First-principles data

* La4Ir2In5 [P2/m]: DFT-r2SCAN La 5d contribution to N(E_F) in states per eV per La atom 0.56, La 4f contribution to N(E_F) in states per eV per La atom 0.084, Ir 5d contribution to N(E_F) in states per eV per Ir atom 0.31, In 5s contribution to N(E_F) in states per eV per In atom 0.047, In 5p contribution to N(E_F) in states per eV per In atom 0.51
* tetragonal Sr6(BP4O16)(PO4) [I-4c2, tetragonal]: DFT-HSE06 calculated min. direct gap 6.61 eV, calculated E_gap with SO coupling 6.59 eV
* Hf0.82Al0.18O1.91 glass: r²SCAN+rVV10 (remark: a learned potential made the glass) harmonic specific heat at 500 K 0.352 J/g·K, harmonic specific heat at 600 K 0.365 J/g·K
* monoclinic AcCrO4Cl [C2/m, monoclinic]: DFT-HSE06 calculated min. direct gap 3.26 eV, calculated E_gap with SO coupling 3.04 eV, calculated smallest direct gap including spin–orbit coupling (SOC) 3.25 eV
* orthorhombic ZrNbFe2P2 [Pmn2_1, orthorhombic]: MACE-MPA-0 (machine-learned potential) ΔH_f -0.97 eV atom⁻¹
* triclinic Li8NbO6 [P-1, triclinic]: r²SCAN shifted to the HSE06 gap long-wavelength refractive index 1.83, high-frequency dielectric constant ε_∞ 3.34, n at 589 nm 1.91, long-wavelength birefringence 0.038, refractive-index anisotropy at 589 nm 0.097, photon energy hν at the 1 per micron onset of direct absorption 2.22 eV
* Mn2FeIr [I-4m2]: DFT-r2SCAN unsigned on-site spin magnetic moment (Mn, w/ SOC) 3.60 μB, unsigned on-site spin magnetic moment (Fe, w/ SOC) 3.05 μB, unsigned on-site spin magnetic moment (Ir, w/ SOC) 0.27 μB, spin contribution to the total magnetic moment with SOC 3.19 μB per formula unit
* NH3BH3 [Pmn21]: r²SCAN+rVV10 energy above the hull (EAH) 48 meV/atom, cohesive energy 3.45 eV atom⁻¹, density 0.84 g/cm^3; vs expt.: density = 0.7799 g/cm³ (orthorhombic (low-temperature), 200 K, from measured cell)
* tetragonal TaNbWMn [P4mm, tetragonal]: DFT-r2SCAN manganese 3d occupation number per atom 5.9, normalized first moment of the occupied Mn 3d projected density of states about E_F -1.69 eV
* orthorhombic ordered Mg0.2Zn0.8 [Cmcm, orthorhombic]: DFT-r2SCAN worst-axis ρ_0λ 17.4 ×10⁻¹⁶ Ω m²
* ScTiCu4ZnGa [P4/mmm]: DFT-r2SCAN volume-normalized absorption cross section of a small nanosphere in water (400–700 nm) 16 μm²/μm³, volume-normalized absorption cross section of a small nanosphere in water (700–1350 nm) 6.2 μm²/μm³
* hexagonal ZrNb2AlB8 [P6/mmm, hexagonal]: DFT-r2SCAN (remark: metallic, and in good metals electrons carry most of the heat) B/G ratio 1.40, longitudinal speed of sound 9.03 km/s, v_t 5.46 km/s, average speed of sound 6.04 km/s, T_D 854 K, κ_min 2.5 W m-1 K-1
* Cu2BeGeTe4 [I-4], temperature: 300: Boltzmann equation in the hybrid HSE06 mean phonon thermal conductivity at 300 K from Boltzmann transport with the HSE06 hybrid functional 9.79 W m-1 K-1, lattice contribution to the thermal conductivity at 300 K, minimized over direction (Boltzmann equation, HSE06 hybrid functional) 9.78 W m-1 K-1, max/min LTC anisotropy at 300 K (DFT-HSE06 + BTE) 1.00, average phonon broadening relative to mode frequency at 300 K from the BTE with the HSE06 hybrid functional 1.10 %, relative coherence contribution to the lattice thermal conductivity at 300 K (BTE, HSE06) 0.69 %
* hexagonal ZnTe [P6_422, hexagonal], -2.4% biaxial strain in the (11-20) plane: DFT (LDA) (remark: without LO-TO splitting) top zone-centre optical mode 224 1/cm; vs expt.: unstrained ZnTe (F-43m): highest zone-centre phonon = 176.8 cm⁻¹ (inelastic neutron scattering at room temperature)
* PuSe [Pm-3m]: DFT-PBEsol (remark: doubtful: the average over energy may be far from the value at the Fermi level itself, and can even change the other way) electronic DOS in a window of about ±0.2 eV centered on the Fermi energy 1.940 states/eV per atom, Fermi velocity averaged over the Fermi surface 0.948 10⁵ m/s
* monoclinic CuCd2F8 [C2/m, monoclinic]: DFT-r2SCAN ΔH_f -1.93 eV atom⁻¹
* rhombohedral B5N2As2Sb [R3m, rhombohedral]: MACE-MPA-0 (machine-learned potential) (remark: doubtful: the cell is unstable against strain in DFT) single-crystal elastic constant C11 102.2 GPa, single-crystal elastic constant C12 210.2 GPa, single-crystal elastic constant C13 103.6 GPa, single-crystal elastic constant C33 392.5 GPa, single-crystal elastic constant C44 48.29 GPa
* Ge0.38Sb0.08Te0.54 glass: r²SCAN with HSE06's shift (remark: a learned potential made the glass) refractive index n at λ = 1550 nm 4.936
* tetragonal Mo2RuNi [P4/mmm, tetragonal]: MACE-MPA-0 (machine-learned potential) lowest optical-branch frequency at the BZ center (negative for an imaginary mode) 114.9 1/cm
* monoclinic Sb2Te5 [C2/m, monoclinic], free holes: r²SCAN + SOC (remark: The undoped crystal's own electrons and holes change the coefficient by 10 μV/K or more up to 10¹⁹ per cm³ at 600 K and up to 10¹⁹ at 900 K, and the second set's often at heavier doping and lower temperature too. Those values, of which some even have their sign reversed, hang on the gap, and on giving electrons and holes the same relaxation time. r2SCAN usually makes a gap too narrow. HSE06 gives these bands a gap of 0.49 eV) S (900 K, doping 1e+18 cm⁻³) -82 μV K⁻¹, S (900 K, doping 1e+19 cm⁻³) 66 μV K⁻¹, S (900 K, doping 1e+20 cm⁻³) 196 μV K⁻¹, S (900 K, doping 1e+21 cm⁻³) 69 μV K⁻¹
* rhombohedral CsBiF6 [R-3, rhombohedral]: DFT-r2SCAN B_0 14 GPa
* trigonal Pb5Si2C [P3m1, trigonal]: mBEEF (remark: doubtful) electronic DOS in a window of about ±0.2 eV centered on the Fermi energy 0.328 states/eV per atom
* Zr(0001)/Zr-ended ZrB2(0001) stack: r²SCAN+rVV10 interfacial work of separation 3.85 J/m^2, min(W_sep, 2γ_metal) 3.85 J/m^2, θ_c 12 degrees, interface distance d_int 2.80 Å
* BaCaSn [Pnma], (001) surface, ending in Ba over Sn, from the bulk band edges: DFT-HSE06 surface ionization potential (IP) 2.50 eV